compound & symmetry & case & method & result & experiment \\
\hline
O6SeSr3 & P21/c, no. 14 & - & r2SCAN & constant-volume heat capacity at 50 K 42 J/(mol K); constant-volume heat capacity at 100 K 95 J/(mol K); constant-volume heat capacity at 200 K 161 J/(mol K); constant-volume heat capacity at 298 K 197 J/(mol K); constant-volume heat capacity at 600 K 233 J/(mol K); constant-volume heat capacity at 1000 K 243 J/(mol K) & - \\
La3Co4Ga2 & C2/m & - & r2SCAN & E above hull 99 meV/atom; cohesive energy (E_coh) 4.27 eV atom⁻¹; total density of states (TDOS) at EF 0.62 per eV per atom; band value of the electronic specific heat coefficient 13.05 mJ/(mol K²); theoretical density 7.27 g/cc & - \\
InMgNiPt & F-43m, no. 216 & - & r2SCAN & E above hull 98 meV/atom; cohesive energy (E_coh) 4.08 eV atom⁻¹; total density of states (TDOS) at EF 0.48 per eV per atom; band value of the electronic specific heat coefficient 4.56 mJ/(mol K²); theoretical density 10.44 g/cc; ΔEf with SOC -0.452 eV atom⁻¹ & - \\
RuPt7 & Fm-3m & - & r2SCAN & E above hull 35 meV/atom; cohesive energy (E_coh) 5.73 eV atom⁻¹; total density of states (TDOS) at EF 1.49 per eV per atom; band value of the electronic specific heat coefficient 28.00 mJ/(mol K²); theoretical density 20.06 g/cc; ΔEf with SOC 0.029 eV atom⁻¹ & - \\
TiCoPtIn & F-43m & - & r2SCAN & E above hull 13 meV/atom; cohesive energy (E_coh) 4.94 eV atom⁻¹; total density of states (TDOS) at EF 0.24 per eV per atom; band value of the electronic specific heat coefficient 2.24 mJ/(mol K²); theoretical density 11.12 g/cc; ΔEf with SOC -0.565 eV atom⁻¹ & - \\
CoPd2Ge8 & P-1 & - & PBEsol+DMFT & γ 9.13 mJ/(mol K²) & - \\
AgP2S6Sb & P-1, no. 2 & - & r2SCAN+rVV10 & constant-volume heat capacity at 50 K 68 J/(mol K); constant-volume heat capacity at 100 K 129 J/(mol K); constant-volume heat capacity at 200 K 190 J/(mol K); constant-volume heat capacity at 298 K 216 J/(mol K); constant-volume heat capacity at 600 K 240 J/(mol K); constant-volume heat capacity at 1000 K 246 J/(mol K) & - \\
AsAu5Pd6 & Immm, no. 71 & - & r2SCAN & E above hull 3 meV/atom; cohesive energy (E_coh) 3.91 eV atom⁻¹; total density of states (TDOS) at EF 0.28 per eV per atom; band value of the electronic specific heat coefficient 7.9 mJ/(mol K²); theoretical density 14.55 g/cc; ΔEf with SOC -0.192 eV atom⁻¹ & - \\
hexagonal iron germanide (FeGe) & P6/mmm, no. 191 & uniaxial strain ε = -3% along [0001] & PBEsol+DMFT & γ 41.18 mJ/(mol K²) & FeGe (P213): Sommerfeld coefficient 10.6 mJ/(mol K²) (at low temperatures, from the heat capacity, on single crystals) \\
AsK3Se3 & P213, no. 198 & - & r2SCAN+rVV10 & constant-volume heat capacity at 50 K 83.3 J/(mol K); constant-volume heat capacity at 100 K 134.4 J/(mol K); constant-volume heat capacity at 200 K 162.4 J/(mol K); constant-volume heat capacity at 298 K 168.7 J/(mol K); constant-volume heat capacity at 600 K 172.9 J/(mol K); constant-volume heat capacity at 1000 K 174.3 J/(mol K) & - \\
Cu8Au2Si & C2/m & - & r2SCAN & E above hull 32 meV/atom; cohesive energy (E_coh) 3.91 eV atom⁻¹; total density of states (TDOS) at EF 0.31 per eV per atom; band value of the electronic specific heat coefficient 7.9 mJ/(mol K²); theoretical density 11.05 g/cc; ΔEf with SOC -0.036 eV atom⁻¹ & - \\
MgSe4Tm2 & Fd-3m, no. 227 & - & r2SCAN+rVV10 & constant-volume heat capacity at 50 K 63.0 J/(mol K); constant-volume heat capacity at 100 K 121.8 J/(mol K); constant-volume heat capacity at 200 K 157.5 J/(mol K); constant-volume heat capacity at 298 K 166.6 J/(mol K); constant-volume heat capacity at 600 K 172.2 J/(mol K); constant-volume heat capacity at 1000 K 173.6 J/(mol K) & - \\